DD-RSH-CAM run on Cd₃ZnTe₄ (P4̄3m), vacancy on the Te sublattice (VTe) finished: (+2/0) transition level above the valence band = 0.87 eV, (+2/0) transition level below the conduction band = 1.25 eV, (0/-2) transition level above the valence band = 1.95 eV, (0/-2) transition level below the conduction band = 0.17 eV
HSE06 + spin-orbit coupling run on Sb₄Se₃S₃ (Pmc2₁) finished: conductivity-to-relaxation-time ratio (undoped, a direction, 900 K) = 0.0052 ×10¹⁸ per Ω m s, b-axis electrical conductivity per relaxation time σ/τ of the undoped material at 900 K = 0.0015 ×10¹⁸ per Ω m s, σc/τ (undoped, 900 K) = 0.00021 ×10¹⁸ per Ω m s
r²SCAN + spin-orbit coupling run on half-Heusler ScPtBi, positive charge carriers (holes) (remark: The undoped crystal's own electrons and holes change the coefficient by 10 μV/K or more up to 10¹⁹ per cm³ at 300 K, up to 10²⁰ at 600 K and up to 10²⁰ at 900 K, and the second set's often at heavier doping and lower temperature too. Those values, of which some even have their sign reversed, hang on the gap, and on giving electrons and holes the same relaxation time. HSE06 gives these bands no gap) finished: max. power factor/τ (Seebeck magnitude ≥ 100 μV/K, T = 300 K) = 4.0 ×10¹⁰ W/(m K² s), max. power factor/τ (Seebeck magnitude ≥ 100 μV/K, T = 600 K) = 11 ×10¹⁰ W/(m K² s), max. power factor/τ (Seebeck magnitude ≥ 100 μV/K, T = 900 K) = 22 ×10¹⁰ W/(m K² s)
hybrid DFT (HSE06) run on TbTaO4 (I41/a) (remark: 4f levels left out) finished: calculated minimum vertical gap between the valence and conduction bands = 6.39 eV; vs experiment: TbTaO4 (C2/c): band gap 4.0 eV (optical transmittance)
r²SCAN+rVV10 run on SnGeTi₂O₆ (Pm) finished: avg. distance from Sn to its 3 NNs = 2.171 angstrom, avg. distance from Ge to its 3 NNs = 2.039 angstrom
hybrid DFT (HSE06) run on BaSrBiInO6 (P42/nnm) finished: calculated VBM–CBM gap = 1.7 eV
DFT (r2SCAN) run on Sr2Sc2O5 (P4/mmm), -3% uniaxial strain along [100] finished: strain energy per atom = 0.906 meV atom⁻¹, applied uniaxial stress (σ > 0 for tension) = -0.720 GPa
DFT-PBEsol run on SrLaAgSe₃ (C2/m) finished: harmonic average of the effective mass of holes over crystal directions = 0.325 m0